delta-GaSe (P63mc, no. 186), at T = 300 K / r²SCAN+rVV10 / κ-weighted median phonon group velocity for transport along the most conductive direction: 1.7 km s⁻¹ / median relaxation time τ of the heat carriers in the direction of maximum thermal conductivity: 47 ps
cubic Mg24 Tb5 (I-43m, no. 217) / r2SCAN meta-GGA / optical dielectric constant (real part, 633 nm): -18 / imaginary part of the dielectric function at 633 nm: 18
Mn3FeB3C (Pm), +1.6% biaxial strain in the (001) plane / HSE06 hybrid DFT (remark: doubtful: it relaxed to a cell whose proportions differ from the given one's by over 8%) / magnetic moment per atom: 1.5 μB/atom
alpha-GeTe, [1-100]–[11-20] shear strain: +3% / DFT (PBEsol) / energy relative to the unstrained structure: 3.197 meV per atom / τ: 1.300 GPa
a-In0.71W0.16Mg0.13O1.675 / r²SCAN+rVV10 (remark: a learned potential made the glass; this method failed its lab check; its conductivities tend to be low) / kAF (T = 100 K): 0.403 W/m·K / kAF (T = 150 K): 0.529 W/m·K / kAF (T = 200 K): 0.617 W/m·K / kAF (T = 250 K): 0.677 W/m·K / kAF (T = 400 K): 0.771 W/m·K / kAF (T = 500 K): 0.799 W/m·K
Ca2RhIn3 (P63/mmc) / r2SCAN meta-GGA / average Bader volume of Ca: 15.2 Å³ / average Bader volume of Rh: 27.2 Å³ / average Bader volume of In: 27.4 Å³
orthorhombic Ga1 In1 Mg2 Pd2 (Pmc21, no. 26) / r2SCAN meta-GGA / Ga 4s orbital occupancy per atom: 1.3 / occupied Ga 4s band center relative to the Fermi level: -6.42 eV / Ga 4p orbital occupancy per atom: 2.6 / occupied Ga 4p band center relative to the Fermi level: -3.19 eV
monoclinic Hf1 Rh1 Y1 (C2/m, no. 12) / r2SCAN meta-GGA / site-resolved magnetic moment (Y): 0.08 Bohr magnetons / site-resolved magnetic moment (Hf): 0.04 Bohr magnetons / site-resolved magnetic moment (Rh): 0.04 Bohr magnetons
Mo(110) in contact with RuSi(110) / r²SCAN+rVV10 / work of interfacial separation per unit area: 4.40 J m-2 / W_adh (upper limit 2 × metal surface energy): 4.40 J m-2 / equilibrium contact angle: 72 degrees / film–substrate separation: 2.21 Å
Y2MoO6(100)/BaSrTi2O6(110) [perovskite (100)] interface / r²SCAN+rVV10 / interface separation energy: 1.41 J m-2 / shortest film–substrate distance: 1.97 Å / potential step due to the interface dipole: 0.00655 eV
rhombohedral Be2 S1 Te3 Zn2 (R3m, no. 160) / DFT-LDA (remark: doubtful: it includes the strain energy of another functional's geometry) / heat of formation: -0.5 eV per atom
Cu3TaSe4(110)/KBr(110) interface / r²SCAN+rVV10 with HSE06 band edges / valence band offset ΔEv (positive if lower in KBr): 2.22 eV / conduction band offset ΔEc (positive if lower in KBr): -0.900 eV
orthorhombic B1 N1 (Fmm2, no. 42) / AFQMC / E_coh: 6.776 eV per atom; vs lab value: B1 N1 (zincblende, F-43m): cohesive energy 6.7 eV per atom
monoclinic Ge1 Hf1 Te4 (Cm, no. 8) / rev-vdW-DF2 / average volume per atom: 32 Å³/atom; vs lab value: Ge1 Hf1 Te4 (Cmc21): volume 29.03 Å³/atom (290 K, diffraction)
tetragonal Hf1 Pd2 Sb1 (P4/mmm, no. 123) / r2SCAN meta-GGA / electronic DOS at the Fermi energy: 0.30 per eV per atom
LiAc4RhO8 (Cmmm) / r2SCAN meta-GGA / hole effective mass along the b axis: 12 m₀ / mh* (∥ a): 23 m₀